Computed values

Task: estimate the HSE06+BSE result for ZnTa₂O₆ (zinc tantalate) (C2, monoclinic) (-1.2% biaxial strain in the (001) plane).
Answer: binding energy Eb of the lowest-energy direct exciton 0.788 eV, lowest bright exciton energy 5.178 eV and n_BSE(589 nm) 2.156

Task: estimate the DFT (PBEsol) result for Co₃Fe₂Sn (P3̄m1, trigonal).
Answer: mass density 9.210 g/cm³, mean NN distance 2.426 Å, a-axis lattice constant 4.086 Å, c-axis lattice parameter 10.16 Å and ⟨d⟩ from the Sn site to its 8 NNs 2.548 Å

Q: What does DFT (r2SCAN) give for InLa₃O₃ (C2/m, monoclinic)?
A: The G-modulus is 35.3 GPa, the Young's modulus of elasticity is 91.8 GPa, the Poisson's ratio σ is 0.30, the mass density is 6.05 g/cm³, the hydrostatic bulk modulus is 76.3 GPa and the universal anisotropy factor AU is 0.12.

Task: estimate the r²SCAN+U shifted to the HSE06 gap result for Na2CaWF8 (Pmmm).
Answer: n∞ 1.55, high-frequency relative permittivity 2.40, refractive index at 589 nm 1.56, long-wavelength Δn 0.024, birefringence at 589 nm 0.028 and Abbe no. 53

Task: estimate the r²SCAN+rVV10 result for P63/mmc Cr2AlC(0001) on P-3m1 CaMg2Sb2(0001) (remark: this method failed a lab check: work of separation).
Answer: interface separation energy 2.23 J m-2

Q: What does DFT (PBEsol) give for Ba₃In₂O₆ (I4/mmm, tetragonal) (+1% uniaxial strain along [110])?
A: The atomic volume is 17.1 Å3/atom.
Experiment gives unstrained Ba3In2O6 (I4/mmm) a volume of 17.33 Å³/atom (diffraction).

Task: estimate the r²SCAN+rVV10 with HSE06 band edges result for LiNbO₃(112̄0) on a ZrSe₃(001) substrate.
Answer: VBM of LiNbO₃ relative to ZrSe₃ -2.12 eV and CBM of LiNbO₃ relative to ZrSe₃ 1.96 eV

Q: What does DFT (r2SCAN) give for Ca₄O₆Pt (R3̄c, rhombohedral) (at 300 K)?
A: The lattice contribution to the thermal conductivity parallel to a is 3.2 W/mK, the κL along b is 3.2 W/mK and the κL along c is 5.3 W/mK.

Q: What does HSE06 + spin-orbit coupling give for hole carriers in rhombohedral bismuth(III) iodide?
A: The thermopower at 900 K for a doping level of 1e+18 cm⁻³ is 756 μV K⁻¹, the thermopower at 900 K for a doping level of 1e+19 cm⁻³ is 558 μV K⁻¹, the thermopower at 900 K for a doping level of 1e+20 cm⁻³ is 360 μV K⁻¹ and the thermopower at 900 K for a doping level of 1e+21 cm⁻³ is 162 μV K⁻¹.

Q: What does r²SCAN+rVV10 with HSE06 band edges give for CaMg₂Sb₂(0001) on a SnO₂(100) substrate?
A: The VBM of CaMg₂Sb₂ relative to SnO₂ is 3.36 eV and the CBM of CaMg₂Sb₂ relative to SnO₂ is 1.69 eV.

Task: estimate the DFT (r2SCAN) result for CaCu₄Sr (Immm, orthorhombic).
Answer: resistivity–mean free path product along the worst axis 19.7 ×10⁻¹⁶ Ω m²

Task: estimate the DFT (r2SCAN) result for LaN₄Sr₂Ta (Pmn2₁, orthorhombic).
Answer: G-modulus 15.7 GPa, Young's modulus of elasticity 44.4 GPa, Poisson's ratio σ 0.41, mass density 5.86 g/cm³, hydrostatic bulk modulus 80.4 GPa and universal anisotropy factor AU 17

Task: estimate the DFT (r2SCAN) result for ZrMoGe2Sb2 (P4mm) (remark: doubtful).
Answer: Drude plasma frequency for light polarized along c 2.353 eV and ρλ along the c-axis 40.51 10⁻¹⁶ Ω m²

Task: estimate the DFT (r2SCAN) result for Ce₂O₅S₂Ti₂ (I4/mmm, tetragonal).
Answer: NN Ti–O separation 1.79 Å, NN Ce–O separation 2.50 Å and NN Ce–S separation 2.88 Å

Task: estimate the DFT (r2SCAN) result for ZrTi2B6 (P6/mmm).
Answer: enthalpy of formation -1.06 eV/atom

Q: What does r²SCAN+rVV10 give for GdInO₃(101̄0) covered by BP(100)?
A: The closest atomic contact across the interface is 1.35 Å and the dipole potential step across the interface is 1.97 eV.

Q: What does r²SCAN with HSE06 band edges give for H in an interstitial position (Hᵢ) in Bi₃Ga₅O₁₂ (Ia3̄d, cubic)?
A: The (1+/1-) charge transition level above the VBM is 3.15 eV and the (1+/1-) charge transition level below the CBM is 1.26 eV.

Q: What does HSE06 + spin-orbit coupling give for a ZnSe/In₀.₃₁₂₅Al₀.₂₅Ga₀.₄₃₇₅As heterostructure (substrate: Ge(110))?
A: The VBM of ZnSe relative to In₀.₃₁₂₅Al₀.₂₅Ga₀.₄₃₇₅As is -1.03 eV, the calculated energy gap of ZnSe is 2.32 eV and the calculated energy gap of In₀.₃₁₂₅Al₀.₂₅Ga₀.₄₃₇₅As is 1.29 eV.

Task: estimate the DFT (r2SCAN) result for the (110) surface of Ni7Zn2Ga3 (Fmmm) (no spin).
Answer: work function 4.89 eV

Q: What does DFT (r2SCAN) give for CaSr₂Zn₆ (P6/mmm, hexagonal)?
A: The atomic volume is 24.0 Å3/atom.

Task: estimate the r²SCAN+U+rVV10 result for Al₂Cl₆I₂Mn (C2/m, monoclinic).
Answer: Mn-site Vzz -1.86 ×10²¹ V/m², η of the EFG at Mn 0.42, magnitude of CQ(Mn) 14.8 MHz, frequency of the uppermost Mn NQR line 4.30 MHz, Al-site Vzz -1.88 ×10²¹ V/m² and η of the EFG at Al 0.33

Task: estimate the DFT (r2SCAN) result for the (10-12) surface of TaRhGa (P63/mmc).
Answer: work function 4.54 eV

Q: What does r²SCAN+U give for Mg(VO)2(PO4)2 (C2/m)?
A: The distance to the convex hull is 28 meV atom⁻¹ and the mass density is 3.30 g/cm³.

Q: What does r²SCAN+rVV10 give for Ca₂InRh (Cm, monoclinic)?
A: The atomic volume is 26.3 Å3/atom.